ScCu8In3 intermetallic in #160 by r2SCAN meta-GGA → electric field gradient V_zz at Sc -0.99 ×10²¹ V/m², EFG asymmetry (Sc) 0.00, magnitude of the Sc quadrupole coupling constant 5.25 MHz, highest Sc NQR frequency 1.12 MHz
CoGa(110)/IGZO(11-20) by r2SCAN+rVV10 (remark: this method failed a lab check: work of separation) → separation work 1.48 J m⁻²
La2Ir4Ga3Sn in P-4m2 by r2SCAN meta-GGA → unscreened intraband plasma energy 3.77 eV, lowest unscreened intraband plasma energy over electric-field directions 2.87 eV, lowest bulk plasmon energy 13.40 eV, plasmonic figure of merit −ε′/ε″ at 633 nm 0.04, solar absorptivity of the opaque material 43 %, light transmittance τ_v of a 10 nm layer 23 %
CsTlCu2I4 in I222 by r2SCAN+rVV10 → occupied Cu 3d band center relative to the valence band maximum -1.07 eV, number of 5p electrons per iodine atom in filled states 5.4, occupied I 5p band center relative to the valence band maximum -2.09 eV
Cs3H2F in Cmcm by evGW0@r2SCAN → R(589 nm) 4.982 %, n at 589 nm 1.575, Im(ñ) at 589 nm 0.000, n at 193 nm 1.851, Im(ñ) at 193 nm 0.262
nickel gallium boride (Ni7GaB2) in #139 by r2SCAN meta-GGA → Re ε_r at 633 nm wavelength -5.7, Im(ε) at 633 nm 22
sillimanite (Al2SiO5), substitutional Mg impurity at the Al site (MgAl), 4a site at (0, 0, 0) by r2SCAN with HSE06 band edges (remark: further charges may be stable) → no-phonon line energy for electron trapping by the defect in charge state 0 4.99 eV, E_rel (e⁻ capture at q = 0) 1.63 eV, average phonon energy ⟨ħω⟩ for electron trapping at a defect of charge 0 68 meV, Huang–Rhys factor (lower bound) for electron capture in the 0 charge state 23.9, configuration-coordinate crossing-point barrier for electron capture by the 0 charge state 1.74 eV, emission peak energy for radiative electron capture in charge state 0 3.37 eV
Rb2HOBr in P21/m, (010) surface, 8.8 Å film by PET-OMAD-S (machine-learned potential) → surface energy per unit area 0.2 J m⁻²
2H-MoS2 in #194, vacant S site neighboring a substitutional O impurity at the S site (VS–OS) by HSE06 hybrid DFT → acceptor ionization energy (0/-1) 0.78 eV, E_c − ε(0/-1) 0.65 eV
ScSbSe3 in #160, substitutional F impurity at the Se site (FSe), 3a site at (0, 0, 0.38) by r2SCAN+rVV10 with HSE06 band edges → ε(+1/-1) − E_v 0.75 eV, E_c − ε(+1/-1) 0.49 eV
C2H2BNF4 in P21 by r2SCAN+rVV10 → minimum carbon–hydrogen bond distance d_min 1.09 angstrom, minimum carbon–nitrogen bond distance d_min 1.14 angstrom, minimum boron–fluorine bond distance d_min 1.37 angstrom, minimum carbon–fluorine bond distance d_min 1.38 angstrom
ruthenium germanide (RuGe) in #191, lattice parameters set to FeGe values by HSE06 hybrid DFT (remark: without LO-TO splitting) → top zone-centre optical mode 374 1/cm
BaH2O7Br2 in #15, substitutional I impurity at the Br site (IBr), 1 in every 4 substituted by r2SCAN meta-GGA → computed max. energy gap near E_F 4.561 eV, computed occupied-unoccupied gap 4.561 eV
Zr3Ni4Bi4 intermetallic in #121 by r2SCAN meta-GGA → phonon free energy F_ph(50 K) 28 meV/atom, phonon free energy F_ph(100 K) 23 meV/atom, phonon free energy F_ph(200 K) 3 meV/atom, phonon free energy F_ph(298 K) -29 meV/atom, phonon free energy F_ph(600 K) -170 meV/atom, phonon free energy F_ph(1000 K) -416 meV/atom
barium calcium titanium oxide (BaCaTi2O6) in #123 by r2SCAN meta-GGA → formation energy from the elements -3.4 eV/atom
Sr2Mg3Pd2 intermetallic in #12 by r2SCAN meta-GGA → elastic stiffness constant C46 -0.1 GPa
lanthanum indium sulfide (La5InS4) in #87 by r2SCAN+rVV10 → avg. Bader vol. (La) 23.4 Å³, avg. Bader vol. (In) 38.5 Å³, avg. Bader vol. (S) 29.1 Å³
CuIn intermetallic in #63 by r2SCAN meta-GGA → interband ε_2 at 0.5 eV 117, interband ε_2 at 0.75 eV 60, interband ε_2 at 1 eV 29, interband ε_2 at 1.25 eV 15, interband ε_2 at 1.5 eV 9.0, interband ε_2 at 2 eV 18
indium nitride (InN) in #216, (001)-plane biaxial strain: +1.2% by DFT-LDA → V/N 15 Å^3/atom; vs expt.: unstrained InN (P63mc): volume 15.39 Å³/atom (diffraction)
strontium magnesium zinc silicide (SrMg2ZnSi) in #107 by r2SCAN meta-GGA (remark: metallic, and in good metals electrons carry most of the heat) → ratio of bulk to shear moduli (K/G) 1.24, longitudinal sound velocity 5.53 km/s, speed of sound (transverse waves) 3.45 km/s, average acoustic velocity 3.80 km/s, Debye temperature T_D 397 K, minimum lattice contribution to the thermal conductivity 0.85 W m⁻¹ K⁻¹
zirconium tin telluride (ZrSnTe4) in #36, electrons by HSE06+SOC → maximum S²σ/τ at room temperature 7.6 ×10¹⁰ W/(m K² s), maximum S²σ/τ at 600 K 18 ×10¹⁰ W/(m K² s), maximum S²σ/τ at 900 K 25 ×10¹⁰ W/(m K² s)
lithium vanadium fluoride (Li2VF4) in #74, temperature: 300 by HSE06 hybrid DFT (remark: without scattering by spins) → lattice thermal conductivity along the most conductive direction at room temperature from the Boltzmann transport equation with HSE06 5.50 W m⁻¹ K⁻¹, HSE06-BTE average κ_lat at room temperature with no isotope scattering 4.33 W m⁻¹ K⁻¹, BTE-calculated a-axis lattice thermal conductivity κ_L at room temperature at the HSE06 level 3.52 W m⁻¹ K⁻¹, lattice thermal conductivity along the b axis at room temperature from the Boltzmann transport equation with HSE06 5.50 W m⁻¹ K⁻¹, BTE-predicted c-direction phonon thermal conductivity κ_ph at room temperature in HSE06 3.96 W m⁻¹ K⁻¹
Ta2Co3Ni3 intermetallic in #47 by r2SCAN meta-GGA → electric field gradient V_zz at Ta 0.52 ×10²¹ V/m², EFG asymmetry (Ta) 0.93, magnitude of the Ta quadrupole coupling constant 39.9 MHz, highest Ta NQR frequency 7.75 MHz
plutonium molybdenum fluoride (PuMoF6) in #12 by r2SCAN+U → μ_0M 0.84 T
NbTe5 in Cmcm, sheet, 1 layer by SCAN+rVV10 → WF 4.2 eV
MnCoPtSi in F-43m by r2SCAN meta-GGA → mass density 10.75 g/cm3, cohesive energy (E_coh) 5.09 eV/atom, DOS(E_F) 0.152 per eV per atom
Ta3NbW intermetallic in #12 by r2SCAN meta-GGA → average partial charge on tantalum by Bader partitioning 0.23 e, average partial charge on niobium by Bader partitioning 0.17 e, average partial charge on tungsten by Bader partitioning -0.88 e
C20H20S4Sn in #82 by r2SCAN+rVV10 → average partial charge on tin by Bader partitioning 1.75 e, average partial charge on carbon by Bader partitioning -0.19 e, average partial charge on hydrogen by Bader partitioning 0.05 e, average partial charge on sulfur by Bader partitioning 0.25 e
Ba2Ag2In intermetallic in #12 by r2SCAN meta-GGA → ratio of absorption cross-section to particle volume for a small sphere suspended in water at wavelengths of 400 to 700 nm 29 μm²/μm³, ratio of absorption cross-section to particle volume for a small sphere suspended in water at wavelengths of 700 to 1350 nm 6.3 μm²/μm³
calcium palladium gallium germanide (Ca2Pd3Ga4Ge) in #115 by r2SCAN meta-GGA → density of states at the Fermi energy 0.42 per eV per atom
K2IrCuH6 in P-3m1 by r2SCAN meta-GGA → m_n* parallel to the (001) plane 0.99 m₀, effective mass of electrons along the crystallographic c axis 0.50 m₀
sodium lithium nickel fluoride (Na2Li2NiF6) in #162 by r2SCAN+U → m(Ni) 1.76 μB, m(F) 0.03 μB